composition, source, volume of the unit cell [Å³]
"EuB6 (cubic, Pm-3m, 7 atoms per cell)", lab-measured, 73.3
"DyInAu2 (Heusler type, Fm-3m, 16 atoms per cell, 298 K, cubic cell doubled relative to CsCl cell)", lab-measured, 326.4
"CuI (zincblende (B3), F-43m, Z = 4, 298 K)", lab-measured, 220.3
"SiBr2 (C2/c, 72 atoms per cell, 250 K, diffraction)", lab-measured, 2479
"CuCr2Se4 (spinel, Fd-3m, 56 atoms per cell, X-ray diffraction)", lab-measured, 1105
"Fe2Mo3O8 (P63mc, Z = 2, diffraction)", lab-measured, 291.2
"Sr (γ (bcc), Im-3m, 2 atoms per cell, high-temperature phase)", lab-measured, 114.1
"ThSiO4 (thorite, I41/amd, Z = 4)", lab-measured, 321.6
"Tl2CuC2O6 (P21/c, Z = 4, diffraction)", lab-measured, 630.4
"IrSn4 (P3121, Z = 3, single crystal, 300 K, X-ray diffraction)", lab-measured, 343.6
"Ho4InNi2Ge4 (C2/m, 22 atoms per cell, 293 K, diffraction)", lab-measured, 429
"Nb2CrB2 (P4/mbm, Z = 2, powder, experimental cell quoted from ICSD 613529)", lab-measured, 113.7
"Mo (Im-3m, 2 atoms per cell, powder, 298 K, X-ray diffraction)", lab-measured, 31.17
"Na2PH11O8 (Pmn21, 44 atoms per cell, diffraction)", lab-measured, 413.6
"PrAl2Si2 (P-3m1, Z = 1, X-ray powder diffraction)", lab-measured, 105
"C9H5ClNO (P-1, Z = 2, diffraction)", lab-measured, 362
"Ti4Co4Si7 (V phase, tetragonal, Ti4Ni4Si7 type, I4/mmm, Z = 4)", lab-measured, 772.5
"ThSe (Fm-3m, 8 atoms per cell, diffraction)", lab-measured, 202.8
"CaMn(CO3)2 (kutnahorite, R-3, hexagonal axes, 30 atoms per cell)", lab-measured, 337.4
"DyAl2Si2 (P-3m1, 5 atoms per cell, diffraction)", lab-measured, 99.64
"FeSbRh2 (I4/mmm, 8 atoms per cell)", lab-measured, 115.3
"NdFeSi2 (Cmcm, Z = 4, diffraction)", lab-measured, 277.5
"HoH3 (HoH3 type, P-3c1, Z = 6)", lab-measured, 226.2
"CuH14C5N2Cl4 (P212121, 104 atoms per cell, 293 K, diffraction)", lab-measured, 1144
"PbAs2O6 (PbSb2O6 type, P-31m, Z = 1)", lab-measured, 112.8
"LiP3PbO9 (P-1, 28 atoms per cell, diffraction)", lab-measured, 353.6
"CaMg2Bi2 (P-3m1, 5 atoms per cell, diffraction)", lab-measured, 148.8
"YMnO3 (hexagonal, P63cm, 30 atoms per cell, single crystal, 298 K, single-crystal X-ray diffraction)", lab-measured, 372.1
"YFe2 (Fd-3m, Z = 8)", lab-measured, 398.7
"TiTe2 (P-3m1, 3 atoms per cell, diffraction)", lab-measured, 80.28
"CuMn3As2 (Pnma, Z = 4, X-ray diffraction)", lab-measured, 365
"IrSb3 (skutterudite, Im-3, 32 atoms per cell, 298 K)", lab-measured, 790.9